First-principles data

Li4BaSrCaSi2N6 in P1, triclinic by PBEsol ΔSCF, scaled to measurement -> estimated energy of Ce³⁺'s lowest 4f-5d absorption 1.78 eV